Task: estimate the r2SCAN+U result for CaLaMnTiO₆ [Pc, No. 7].
Answer: Neel temperature 14 K, mean field temperature 23 K and Curie Weiss temperature -5.2 K
As measured, CaLaMnTiO6 (distorted perovskite) has a Curie-Weiss temperature of 100 K (magnetic susceptibility).

Task: estimate the r2SCAN+U+rVV10 result for Rb3NaMn2Br8 [P-3m1].
Answer: Neel temperature 0.82 K, mean field temperature 2.8 K, Curie Weiss temperature -8.3 K and magnon bandwidth 0.48 meV

Task: estimate the DFT-r2SCAN result for YV₂Ir₂ [I4/mmm, No. 139] (remark: The state that began with all its spins parallel has lost its moments, and lies 7.7 meV per spin above this order in r2SCAN, which is far less than parallel spins do in the model. So its spins don't follow the model, and none of these values can be relied on).
Answer: Neel temperature 179 K, mean field temperature 302 K, Curie Weiss temperature -103 K, magnon bandwidth 354 meV and fastest magnon speed 55 km/s

Task: estimate the DFT-r2SCAN result for K₄RhO₄ [C2/m, No. 12].
Answer: Neel temperature 1.2 K, mean field temperature 4.5 K, Curie Weiss temperature -3.4 K, magnon bandwidth 1.0 meV and fastest magnon speed 0.70 km/s

Q: What does DFT-r2SCAN give for BaAg3F6 [Cmmm]?
A: The Neel temperature is 15 K, the mean field temperature is 20 K, the Curie Weiss temperature is -0.66 K, the magnon bandwidth is 16 meV, the fastest magnon speed is 5.7 km/s and the slowest magnon speed is 2.8 km/s.

Q: What does r2SCAN+U give for V₄O₅F₇ [P1, No. 1]?
A: The Neel temperature is 48 K, the mean field temperature is 198 K, the Curie Weiss temperature is 118 K, the magnon bandwidth is 209 meV, the fastest magnon speed is 7.0 km/s and the slowest magnon speed is 1.8 km/s.

Q: What does DFT-r2SCAN give for Pb2Gd2O7 [Fd-3m]?
A: The Neel temperature is 0.32 K, the mean field temperature is 3.9 K, the Curie Weiss temperature is -12 K and the magnon bandwidth is 0.56 meV.

Q: What does r2SCAN+U give for Li₂UMoO₆ [P1, No. 1]?
A: The Neel temperature is 37 K, the mean field temperature is 50 K, the Curie Weiss temperature is 46 K, the magnon bandwidth is 21 meV, the fastest magnon speed is 2.2 km/s and the slowest magnon speed is 0.79 km/s.

Q: What does r2SCAN+U give for BiCoO(PO₄) [P2₁/c, No. 14]?
A: The Neel temperature is 9.9 K, the mean field temperature is 14 K, the Curie Weiss temperature is -6.9 K, the magnon bandwidth is 3.2 meV, the fastest magnon speed is 1.4 km/s and the slowest magnon speed is 0.54 km/s.

Q: What does r2SCAN+rVV10 give for C₅H₉Cl₄FeN₂ [P2₁, No. 4]?
A: The Neel temperature is 4.0 K, the mean field temperature is 10 K and the Curie Weiss temperature is -6.3 K.

Task: estimate the r2SCAN+rVV10 result for GaCrTe₃ [P2₁/m, No. 11].
Answer: Neel temperature 119 K, mean field temperature 257 K, Curie Weiss temperature 188 K, magnon bandwidth 70 meV and fastest magnon speed 8.8 km/s

Q: What does r2SCAN+U+rVV10 give for CoMoTeO₆ [P2₁2₁2, No. 18]?
A: The Neel temperature is 18 K, the mean field temperature is 46 K, the Curie Weiss temperature is -52 K, the magnon bandwidth is 7.8 meV and the fastest magnon speed is 3.1 km/s.
Experimentally, CoMoTeO6 (P21212) has a Néel temperature of 25 K (from the magnetic susceptibility, on a single crystal).

Task: estimate the DFT-r2SCAN result for ZnV₂O₄ [I4₁/a, No. 88].
Answer: Neel temperature 65 K, mean field temperature 199 K, Curie Weiss temperature -44 K, fastest magnon speed 16 km/s and slowest magnon speed 11 km/s
Experimentally, ZnV2O4 (Fd-3m) has a Néel temperature of 45 K. Experimentally, ZnV2O4 (spinel, Fd-3m) has a Curie-Weiss temperature of -850 K.

Task: estimate the r2SCAN+U+rVV10 result for ordered VBr₁.₅Cl₀.₅ [C2/m, No. 12].
Answer: Neel temperature 22 K, mean field temperature 89 K, Curie Weiss temperature -151 K, magnon bandwidth 20 meV and fastest magnon speed 9.3 km/s

Q: What does r2SCAN+U give for SrGeMoO₅ [C2/c, No. 15]?
A: The Neel temperature is 91 K, the mean field temperature is 398 K, the Curie Weiss temperature is 372 K, the magnon bandwidth is 212 meV, the fastest magnon speed is 9.6 km/s and the slowest magnon speed is 1.6 km/s.

Task: estimate the r2SCAN+rVV10 result for Li₂BaTcCl₈ [P-1, No. 2].
Answer: Neel temperature 17 K, mean field temperature 26 K, Curie Weiss temperature -26 K, magnon bandwidth 4.5 meV, fastest magnon speed 3.1 km/s and slowest magnon speed 1.6 km/s

Q: What does r2SCAN+U give for Sr2MnWO6 [C2/m]?
A: The Neel temperature is 13 K, the mean field temperature is 20 K, the Curie Weiss temperature is -59 K, the magnon bandwidth is 4.1 meV, the fastest magnon speed is 2.9 km/s and the slowest magnon speed is 1.3 km/s.
In the lab, Sr2MnWO6 (P21/c) shows a Néel temperature of 13 K (by magnetisation measurements, on a polycrystal) and a Curie-Weiss temperature of -71 K.

Task: estimate the DFT-r2SCAN result for CrRh₂Pd [P4/mmm, No. 123].
Answer: Neel temperature 843 K, mean field temperature 1340 K, magnon bandwidth 317 meV and fastest magnon speed 77 km/s

Q: What does r2SCAN+U give for Ti₃V₂O₉ [C2/c, No. 15]?
A: The Neel temperature is 59 K, the mean field temperature is 98 K, the Curie Weiss temperature is 43 K, the magnon bandwidth is 43 meV, the fastest magnon speed is 6.3 km/s and the slowest magnon speed is 3.6 km/s.

Task: estimate the r2SCAN+U result for CoMn2SiO4 [Cm].
Answer: Neel temperature 91 K, mean field temperature 488 K and Curie Weiss temperature 322 K

Q: What does DFT-r2SCAN give for NbCrIr₆ [P-6m2, No. 187]?
A: The Neel temperature is 319 K, the mean field temperature is 430 K and the magnon bandwidth is 251 meV.

Q: What does r2SCAN+U give for tetragonal Ba₂CoSi₂O₇?
A: The Neel temperature is 5.8 K, the mean field temperature is 12 K, the Curie Weiss temperature is -12 K, the magnon bandwidth is 2.0 meV, the fastest magnon speed is 1.3 km/s and the slowest magnon speed is 0.12 km/s.

Task: estimate the DFT-r2SCAN result for Hf₃FeC [Cmcm, No. 63].
Answer: Neel temperature 504 K, mean field temperature 607 K, Curie Weiss temperature -71 K, magnon bandwidth 215 meV, fastest magnon speed 68 km/s and slowest magnon speed 52 km/s

Task: estimate the DFT-r2SCAN result for CrNi2Cu [P4/mmm].
Answer: Neel temperature 1390 K, mean field temperature 2130 K, Curie Weiss temperature -2430 K, magnon bandwidth 473 meV and fastest magnon speed 150 km/s